Simulation summary

Crystal & Symmetry & Case & Theory & Cell volume per atom [Å^3/atom] & expt. \\
\hline
AlB2P2As & I-4m2 & +0.5% uniaxial strain along [001] & WC & 15.0 & - \\
rhombohedral CaMgGe$_{2}$O$_{6}$ & No. 148 & - & DFT (PBE) & 12.6 & - \\
tetragonal YNi$_{2}$B$_{2}$C & No. 139 & - & PET-OMat-S (machine-learned potential) & 10.9 & - \\
monoclinic Na(NH$_{3}$)NH$_{2}$ & No. 9 & - & r2SCAN meta-GGA & 8.8 & - \\
orthorhombic Ca-Zn compound CaZn$_{2}$ & No. 74 & - & r2SCAN meta-GGA & 20.6 & - \\
KHgO & I4/mmm & - & r²SCAN+rVV10 & 23.3 & - \\
Ni2PdI6 & P-31m & - & r²SCAN+rVV10 & 29.6 & - \\
orthorhombic K-Na-Bi compound KNa$_{2}$Bi$_{3}$ & No. 47 & - & r²SCAN+rVV10 & 30.2 & - \\
monoclinic lanthanum iodide (La$_{2}$I$_{5}$) & No. 11 & - & r²SCAN+rVV10 & 40.0 & volume 39.52 Å³/atom (293 K, diffraction) \\
tetragonal Ti-Al compound TiAl & No. 141 & - & CHGNet 0.3.0 (machine-learned potential) & 16.5 & - \\
hexagonal scandium phosphide (ScP$_{2}$) & No. 191 & - & DFT (PBEsol) & 16.1 & - \\
CuCo4O5 & P-1 & - & r²SCAN+U & 9.8 & - \\
YScGaN3 & P3m1 & - & DFT (PBEsol) & 11.6 & - \\
rhombohedral magnesium zinc oxide (MgZnO$_{2}$) & No. 166 & under biaxial strain of +3% in the (0001) plane & r²SCAN+D3(BJ) & 9.8 & - \\
orthorhombic WO$_{2}$I$_{2}$ & No. 44 & - & r2SCAN meta-GGA & 25.3 & - \\
KI & Fm-3m & at 1 GPa & PET-OMAD-S (machine-learned potential) & 39.9 & KI (Fm-3m) at ambient pressure: volume 44.09 Å³/atom (diffraction) \\
orthorhombic PbBrCl & No. 65 & superlattice period 1 + 1 & DFT (PBE) & 37.0 & - \\
Sc2Co3In & P63/mmc & - & r2SCAN meta-GGA & 15.9 & - \\
monoclinic thallium mercury palladium chloride (Tl$_{2}$Hg$_{2}$PdCl$_{8}$) & No. 12 & - & r²SCAN+rVV10 & 26.1 & volume 27.05 Å³/atom (diffraction) \\
body-centered cubic Li & - & input structure in space group I-43d & r2SCAN meta-GGA & 21.0 & volume 21.63 Å³/atom (293 K, diffraction) \\
cubic Re-Cu-Al compound ReCuAl$_{2}$ & No. 225 & - & r2SCAN meta-GGA & 13.5 & - \\
NaCl-type TlBr & - & - & DFT (PBE) & 38.8 & TlBr (Pm-3m): volume 31.52 Å³/atom (diffraction) \\
L12 Pt$_{3}$Y & No. 221 & - & DFT (PBE) & 17.5 & volume 16.84 Å³/atom (diffraction) \\
TiHfCP & P4/mmm & - & DFT (PBE) & 14.4 & - \\
trigonal iron chloride (FeCl$_{2}$) & No. 157 & - & r²SCAN+rVV10 & 20.4 & FeCl2 (R-3m): volume 21.91 Å³/atom (diffraction) \\
monoclinic niobium antimonide (NbSb$_{2}$) & No. 12 & - & DFT (PBEsol) & 22.2 & volume 22.25 Å³/atom (130 K, diffraction) \\
KNa3In4O8 & R-3m & - & r2SCAN meta-GGA & 12.8 & - \\
tetragonal BaPd$_{2}$SbAs & No. 107 & - & r²SCAN+rVV10 & 22.7 & - \\
hexagonal molybdenum ruthenium boride (MoRuB) & No. 189 & - & r2SCAN meta-GGA & 11.7 & - \\
AlB2-type MgB$_{2}$ & No. 191 & - & DFT-LDA & 9.2 & volume 9.68 Å³/atom (diffraction) \\
tetragonal Mg$_{2}$STe & No. 115 & - & PET-OMAD-S+D3(BJ) (machine-learned potential) & 26.5 & - \\
tetragonal KAlGe$_{3}$O$_{8}$ & No. 84 & - & r²SCAN+rVV10 & 10.3 & - \\